First-principles data

* Ra₂SrPo₃(101̄0) in P3̄m1, trigonal, 4.4 Å thick film: HSE06 theoretical energy band gap 0.63 eV
* B2 TiNi in Pm3̄m, cubic: MS2 mean atomic volume 13.3 Å³ per atom; vs lab value: TiNi (P21/m): volume 13.68 Å³/atom (diffraction)
* double perovskite In₂MnNiO₆: PBEsol+DMFT max. long-lived d moment (PM state) 2.968 μB, largest unscreened (instantaneous) d-shell local moment 3.149 μB
* Rb2Pt3US6 in Fmmm: r²SCAN energy separation between the spin-up and spin-down valence band maxima 0.68 eV, opposite-spin CBM relative to the overall CBM 0.64 eV
* Mn₃O₅F in P1̄, triclinic: r2SCAN+U C44 97.1 GPa, C55 118 GPa, C66 125 GPa, C14 22.1 GPa, C15 -28.9 GPa, C16 28.9 GPa
* Pd₁₂Au₃Bi in P4/mmm, tetragonal, Li_Pd center (site 3 of 5), substituted fraction x = 1/24: r²SCAN substitutional energy -1.12 eV
* Mn₃Cr₄CmO₁₂ in Im3̄, cubic: r2SCAN+U highest lattice vibrational frequency 688 cm⁻¹, zone-center wavenumber νLO of the highest longitudinal mode 667 cm⁻¹, centroid of the phonon DOS 386 cm⁻¹, Debye temperature from the first moment of the phonon density of states 740 K, largest phonon DOS gap 30 cm⁻¹, zero-point energy 71.7 meV per atom
* NiCuAu in C2/m, monoclinic: r²SCAN number of 3d electrons per nickel atom in filled states 8.9, normalized first moment of the occupied Ni 3d projected density of states about EF -1.43 eV, number of 3d electrons per copper atom in filled states 9.8, normalized first moment of the occupied Cu 3d projected density of states about EF -2.61 eV, number of 5d electrons per gold atom in filled states 9.7, normalized first moment of the occupied Au 5d projected density of states about EF -4.98 eV
* NaCaAt₃ in P6₃/mmc, hexagonal: HSE06 theoretical lowest direct band-gap energy E_dir 2.456 eV
* half-Heusler ScNiSb: r²SCAN mean atomic volume 18.7 Å³ per atom
* Ti2ZnAl in P4/mmm, neutral Al-on-Zn antisite, 32-atom cell, from the pure elements: HSE06 (remark: doubtful: it includes the strain energy of another functional's geometry) energy of formation -0.60 eV
* RbTlMgCl₄ in P2₁/m, monoclinic: r2SCAN+rVV10 heat of formation -1.94 eV per atom